| compound | space group | case | functional | remark | result | lab value |
|---|---|---|---|---|---|---|
| Ca2Cu | Pnma | - | r²SCAN+rVV10 | - | mean atomic volume 30 Å^3/atom | - |
| K2AgAu | Cmcm | - | r²SCAN+rVV10 | - | reflectance contrast between polarisations at 633 nm 42 points | - |
| LiAg3O2 | Ibam | n-type conduction | HSE06 + SOC | - | thermopower S with 1e+18 carriers/cm³ at 900 K -645 μV K⁻¹; thermopower S with 1e+19 carriers/cm³ at 900 K -447 μV K⁻¹; thermopower S with 1e+20 carriers/cm³ at 900 K -253 μV K⁻¹; thermopower S with 1e+21 carriers/cm³ at 900 K -100 μV K⁻¹ | - |
| Y2IrPtIn4 | Amm2 | - | DFT-r2SCAN | - | product of resistivity and electron mean free path along the least favourable axis 17.9 ×10⁻¹⁶ Ω m² | - |
| 4H-silicon carbide | - | B_Si–O_C center | DFT-r2SCAN | - | lowest energy found relative to the nearest-neighbour configuration for defects 3.61 Å apart in charge state +1 1.65 eV | - |
| CaAuGa | Pnma | under +3.6% shear between [001] and [100] | MACE-MPA-0 (machine-learned potential) | - | total energy per atom referenced to zero strain 1.689 meV per atom; stress in shear 0.690 GPa | - |
| C9H11Cl3N2O3 | P-1 | - | DFT-HSE06 | - | calculated direct band gap 4.91 eV; calculated E_g^SOC 4.86 eV | - |
| Ti2Fe3Si4 | Cmce | - | r²SCAN + SOC | - | spin magnetisation 0.40 T | - |
| HfZr2Al4C6 | R-3m | - | DFT-r2SCAN | - | E_form -0.6 eV per atom | - |
| ordered Mg0.75Zn0.25O | Pmmm | Zn_i defect | DFT-HSE06 | further charges may be stable | (+2/+1) CTL above the VBM 3.96 eV; (+2/+1) CTL below the CBM 0.92 eV; (+1/0) CTL above the VBM 4.27 eV; (+1/0) CTL below the CBM 0.60 eV | - |
| amorphous zirconium tantalum niobium germanium oxide (Ta/(Zr+Ta+Nb+Ge) = 0.28, Nb/(Zr+Ta+Nb+Ge) = 0.27, Ge/(Zr+Ta+Nb+Ge) = 0.1) | - | - | r²SCAN+rVV10 | a learned potential made the glass | harmonic vibrational heat capacity per unit mass at 500 K 0.476 J/g·K; harmonic vibrational heat capacity per unit mass at 600 K 0.493 J/g·K | - |
| K3NaC4N4 | Fmm2 | - | DFT-PBEsol | - | E_form -0.2 eV per atom | - |
| Rh3AuGe4 | Pm | - | DFT-r2SCAN | - | C46 -3.3 GPa | - |
| Bi2W2O9 | Pbcn | - | DFT-r2SCAN | - | calculated VBM–CBM gap 2.8 eV | Bi2W2O9 (aurivillius-like): band gap = 3.0 eV |
| Hg4TeSe2S | I-42m | n-type conduction | r²SCAN + SOC | The undoped crystal's own electrons and holes change the coefficient by 10 μV/K or more up to 10¹⁸ per cm³ at 300 K, up to 10¹⁹ at 600 K and up to 10¹⁹ at 900 K, and the second set's often at heavier doping and lower temperature too. Those values hang on the gap, and on giving electrons and holes the same relaxation time. r2SCAN usually makes a gap too narrow. HSE06 gives these bands a gap of 0.03 eV | thermopower S with 1e+18 carriers/cm³ at 900 K -47 μV K⁻¹; thermopower S with 1e+19 carriers/cm³ at 900 K -66 μV K⁻¹; thermopower S with 1e+20 carriers/cm³ at 900 K -67 μV K⁻¹ | - |
| RbLiB2Br8 | R-3 | - | r²SCAN+rVV10 | - | effective mass of conduction electrons within the a–b plane 0.95 m0; effective electron mass in the c direction 24 m0 | - |
| zinc blende cadmium selenide | F-43m | +1.5% [110] uniaxial strain | SevenNet-l3i5 (machine-learned potential) | - | total energy per atom referenced to zero strain 0.810 meV per atom; axial stress under uniaxial loading (tensile positive) 0.581 GPa | - |
| V5W4Ru | P4/mmm | - | DFT-r2SCAN | - | EFG tensor eigenvalue V_zz for Ru -5.35 ×10²¹ V/m²; ruthenium electric field gradient (EFG) asymmetry parameter 0.00; modulus of the ruthenium nuclear quadrupole coupling e²Qq/h 59.5 MHz; max. NQR freq. (Ru) 17.8 MHz | - |
| Al2InSe2S2 | Cm | - | PET-OMat-S (machine-learned potential) | - | E_form -0.7 eV per atom | - |
| lanthanum ytterbium oxide perovskite | - | - | r²SCAN and HSE06 | - | high-frequency dielectric constant 4.08; lattice contribution to the permittivity ε_latt 25.6; optical refractive index 2.02; birefringence 0.052; reflectance in the transparent region below the gap 0.114; α_el 8.93 Å³ per formula unit | - |
| CuPtO3 | C2/m | - | r²SCAN+U | - | magnetic moment per atom 0.0 Bohr magnetons per atom | - |
| Hg2CdS3 | Cmc21 | mobile holes (h⁺) | HSE06 + SOC | - | thermopower S with 1e+18 carriers/cm³ at 600 K 649 μV K⁻¹; thermopower S with 1e+19 carriers/cm³ at 600 K 452 μV K⁻¹; thermopower S with 1e+20 carriers/cm³ at 600 K 260 μV K⁻¹; thermopower S with 1e+21 carriers/cm³ at 600 K 104 μV K⁻¹ | - |
| potassium iodide | Fm-3m | - | DFT-PBE | - | mean atomic volume 46 Å^3/atom | volume = 43.78 Å³/atom (diffraction) |
| Sc2HfCo3 | P4/mmm | - | r²SCAN + SOC | - | orbital contribution to the Sc magnetic moment with spins oriented along the c axis -0.005 Bohr magnetons | - |